Calculated properties

Q: What does r2SCAN+rVV10 give for C$_2$H$_{10}$GaN (No. 15)?
A: The electron density of states mass is 1.8 m_e, the effective density of conduction states at 300 K is 6.2e+19 per cm³, the distance to the next conduction band is 0.04 eV, the hole mass is 6.0 m_e, the hole density of states mass is 7.3 m_e and the effective density of valence states at 300 K is 5e+20 per cm³.

Q: What does r2SCAN+rVV10 give for an isolated sheet of indium gallium selenide In$_3$GaSe$_4$ (No. 8) (thickness of 2 layers)?
A: The mean electron effective mass is 0.17 electron masses.

Task: estimate the SCAN result for RuAl (ruthenium aluminide) (No. 166).
Answer: volume 13 Å³ per atom
In experiments on RuAl (Pm-3m), the volume is 13.39 Å³/atom (diffraction).

Q: What does DFT-r2SCAN give for Ba$_6$O$_5$Se (No. 12)?
A: The field gradient Vzz (Se) is 1.19 ×10²¹ V/m² and the field gradient's asymmetry (Se) is 0.28.

Q: What does DFT-r2SCAN give for the Zr-Ti-Pd-Sn compound ZrTiPd$_2$Sn$_2$ (No. 6)?
A: The bulk modulus is 129 GPa.

Task: estimate the DFT-r2SCAN result for TbB2C2 (P4/mbm) (remark: metallic, and in good metals electrons carry most of the heat).
Answer: electronic thermal conductivity by Wiedemann Franz at 300 K 45 W/(m K), bulk over shear modulus 1.39, longitudinal sound speed 7.46 km/s, transverse sound speed 4.52 km/s, mean sound speed 4.99 km/s, Debye temperature 684 K and minimum lattice thermal conductivity 1.9 W/(m K)

Q: What does DFT-r2SCAN give for the lanthanum silver cadmium arsenide LaAgCdAs$_2$ (No. 156)?
A: The field gradient Vzz (Cd) is -1.91 ×10²¹ V/m² and the field gradient's asymmetry (Cd) is 0.00.

Q: What does DFT-PBEsol give for delta′-NbN (P63/mmc) (+3% uniaxial strain along [11-20])?
A: The volume is 11 Å³ per atom.
Experimentally, unstrained NbN (P63/mmc) has a volume of 10.55 Å³/atom (diffraction).

Q: What does DFT-HSE06 give for a Si$_7$C(100) slab (No. 121) (5.2 Å thin film)?
A: The surface electron affinity is 4.1 eV.

Q: What does Boltzmann equation in r2SCAN+rVV10 give for Cu3TaTe4 (P-43m) (temperature: 300)?
A: The mean lattice thermal conductivity at 300 K by the Boltzmann equation in r2SCAN is 5.07 W/(m K), the lattice thermal conductivity in its worst direction at 300 K by the Boltzmann equation in r2SCAN is 5.07 W/(m K), the ratio of the best direction's lattice thermal conductivity to the worst's at 300 K by the Boltzmann equation in r2SCAN is 1.00, the mean width of the phonons, as a share of their frequency, at 300 K by the Boltzmann equation in r2SCAN is 1.05 % and the share of the lattice thermal conductivity that is tunnelling between modes at 300 K by the Boltzmann equation in r2SCAN is 1.06 %.

Q: What does DFT-PBEsol give for the tungsten indium oxide WInO$_4$ (No. 164)?
A: The volume is 18 Å³ per atom.

Q: What does DFT-r2SCAN give for Ru4Al3Ge (Pmmm)?
A: The mean Bader basin volume (Ru) is 19.9 Å³, the mean Bader basin volume (Al) is 4.9 Å³ and the mean Bader basin volume (Ge) is 12.0 Å³.

Task: estimate the DFT-r2SCAN result for the Ca-Ni-Ag compound Ca$_8$Ni$_2$Ag (No. 2).
Answer: electrons per atom (filled shells, Ni 3d) 9.2, band centre from the Fermi level (filled shells, Ni 3d) -1.54 eV, electrons per atom (filled shells, Ag 4d) 9.9 and band centre from the Fermi level (filled shells, Ag 4d) -4.98 eV

Task: estimate the DFT-PBEsol result for the lead mercury zinc telluride PbHg$_2$ZnTe$_4$ (No. 160).
Answer: volume 35 Å³ per atom

Task: estimate the r2SCAN+rVV10 result for C$_{11}$H$_{12}$N$_2$O$_2$ (No. 2).
Answer: mean Bader basin volume (C) 10.0 Å³, mean Bader basin volume (H) 6.5 Å³, mean Bader basin volume (O) 15.5 Å³ and mean Bader basin volume (N) 10.8 Å³

Q: What does DFT-r2SCAN give for the Mg-Ir-In compound Mg$_3$Ir$_2$In$_3$ (No. 189)?
A: The shear modulus is 34.4 GPa, the Young's modulus is 91.2 GPa, the Poisson ratio is 0.33, the density is 8.82 g/cm³, the hydrostatic bulk modulus is 87.2 GPa and the universal anisotropy index is 0.33.

Q: What does r2SCAN with HSE06's shift give for non-crystalline gallium-arsenic-selenium (30 at.% Ga, 21 at.% As and 49 at.% Se) (remark: a learned potential made the glass)?
A: The refractive index at 1550 nm is 2.741.

Q: What does PET-OMAD-S+D3(BJ) (machine-learned potential) give for an isolated sheet of Ga$_2$SeS (No. 164) (thickness of 2 layers)?
A: The cleavage energy is 0.4 J/m².

Q: What does DFT-r2SCAN give for AlB2-type scandium diboride?
A: The density is 3.67 g/cm³, the energy above competing phases is -465 meV/atom, the cohesive energy is 6.36 eV/atom and the states at Fermi level is 0.28 per eV per atom.
In the lab, it shows a density of 3.667 g/cm³ (X-ray density).

Task: estimate the HSE06+D3 result for wurtzite magnesium telluride.
Answer: computed smallest direct gap 3.384 eV and energy relative to the P-3m1 structure -71.80 meV/atom
In the lab, it shows a band gap of 3.49 eV (β, wurtzite, direct).

Q: What does DFT-r2SCAN give for LaYO$_3$ (lanthanum yttrium oxide) (No. 5)?
A: The elastic constant (C46) is 0.3 GPa.

Q: What does DFT-r2SCAN give for SbO2 (Pna21) (remark: signs depend on the cell's orientation)?
A: The Pockels coefficient (r51) is -1.76 pm/V, the Pockels coefficient (r23) is 1.27 pm/V, the Pockels coefficient (r33) is 1.05 pm/V, the Pockels coefficient (r42) is 0.38 pm/V and the Pockels coefficient (r13) is -0.13 pm/V.

Q: What does DFT-r2SCAN give for the Rh-Pt compound RhPt$_3$ (No. 65)?
A: The net magnetic moment is 0.5 μB per atom.

Q: What does DFT-r2SCAN give for the lanthanum copper silicide LaCuSi$_2$ (No. 63)?
A: The formation energy is -0.7 eV per atom.